{"formula": "ErBi2O4Br", "sg": "P4/mmm", "xc": "r2SCAN meta-GGA", "remark": "without LO-TO splitting", "highest phonon wavenumber at q = 0 (without LO–TO splitting) [cm^-1]": 553}
{"formula": "CaIr6Ge3Si", "sg": "P-6m2", "xc": "r2SCAN meta-GGA", "volume [A^3/atom]": 15.4}
{"formula": "La2MnPd4As3", "sg": "P-4m2", "xc": "r2SCAN meta-GGA", "largest sphere-integrated spin magnetic moment [μB]": 4.11}
{"formula": "Sn7Si9", "sg": "R3m", "xc": "PET-OMAD-S (machine-learned potential)", "volume [A^3/atom]": 25.8}
{"formula": "potassium sodium cobalt bromide KNaCo2Br8", "sg": "P1", "xc": "r²SCAN+U+rVV10 shifted to the HSE06 gap", "theoretical energy difference ΔE (absorption onset minus band gap) [eV]": 0.01, "lowest photon energy with direct absorption coefficient α_dir ≥ 10 μm⁻¹ [eV]": 2.33, "direct contribution to the absorption coefficient at 589 nm [per μm]": 1.3, "theoretical maximum power conversion efficiency of a 0.5 μm thick solar cell from direct absorption [%]": 20.5}
{"formula": "FeTiTe2", "sg": "Pmna", "xc": "r²SCAN+rVV10", "number of 3d electrons per iron atom in filled states": 6.7, "iron 3d band centre (filled states only, Fermi level at zero) [eV]": -2.85, "number of 3d electrons per titanium atom in filled states": 2.9, "titanium 3d band centre (filled states only, Fermi level at zero) [eV]": -1.86, "number of 5s electrons per tellurium atom in filled states": 1.8, "tellurium 5s band centre (filled states only, Fermi level at zero) [eV]": -11.64}
{"formula": "lanthanum scandium silicide LaSc2Si4", "sg": "Immm", "xc": "r2SCAN meta-GGA", "C11 [GPa]": 192, "C12 [GPa]": 77.9, "C13 [GPa]": 33.8, "C22 [GPa]": 142, "C23 [GPa]": 57.9, "C33 [GPa]": 216}
{"formula": "Cs6Au2ICl3", "sg": "C2/m", "xc": "r²SCAN+rVV10", "energy above the hull (EAH) [meV atom⁻¹]": 72, "cohesive energy per atom [eV per atom]": 2.98, "density [g/cm^3]": 4.36, "formation enthalpy with spin-orbit coupling [eV per atom]": -1.482}
{"formula": "scheelite-type SrZnF4", "experiment": "volume = 14.42 Å³/atom (diffraction)", "xc": "r2SCAN meta-GGA", "volume [A^3/atom]": 14.4}
{"formula": "Ta-Mn-Os compound Ta2Mn3Os", "sg": "R-3m", "xc": "r2SCAN meta-GGA", "number of 5d electrons per tantalum atom in filled states": 4.1, "tantalum 5d band centre (filled states only, Fermi level at zero) [eV]": -2.44, "number of 3d electrons per manganese atom in filled states": 5.8, "manganese 3d band centre (filled states only, Fermi level at zero) [eV]": -2.37, "number of 5d electrons per osmium atom in filled states": 7.0, "osmium 5d band centre (filled states only, Fermi level at zero) [eV]": -3.64}
{"formula": "Mg-Zr compound MgZr2", "sg": "R-3m", "xc": "r2SCAN meta-GGA", "E_f [eV per atom]": 0.04}
{"formula": "C24H26N4Ni2O16", "sg": "P-1", "xc": "r²SCAN+rVV10", "pressure derivative of the band gap [meV/GPa]": 17.0, "theoretical volumetric deformation potential of the energy gap [eV]": -0.26, "theoretical V(∂Eg^dir/∂V) [eV]": -0.37, "fractional change in magnetic moment per fractional change in volume": 0.01, "inverse volume compressibility [GPa]": 15.2}
{"formula": "amorphous Zn0.62Sn0.38O1.38", "xc": "r²SCAN with HSE06's shift", "remark": "a learned potential made the glass", "refractive index at 633 nm": 2.082}
{"formula": "Ca3C3Cl2", "sg": "Cmcm", "xc": "r2SCAN meta-GGA", "remark": "has imaginary modes", "minimum phonon frequency (negative if imaginary) [cm^-1]": -31, "highest lattice vibrational frequency [cm^-1]": 1784}
{"formula": "Ba-Au-In-Bi compound Ba2Au4In3Bi", "sg": "P-4m2", "xc": "r2SCAN meta-GGA", "average Bader volume per Ba atom [Å³]": 27.9, "average Bader volume per Au atom [Å³]": 29.6, "average Bader volume per In atom [Å³]": 22.9, "average Bader volume per Bi atom [Å³]": 29.9}
{"formula": "disilicon hexaiodide", "sg": "R-3", "xc": "r²SCAN+rVV10", "pressure derivative of the band gap [meV/GPa]": -194, "theoretical volumetric deformation potential of the energy gap [eV]": 1.71, "theoretical V(∂Eg^dir/∂V) [eV]": 1.07, "inverse volume compressibility [GPa]": 8.8}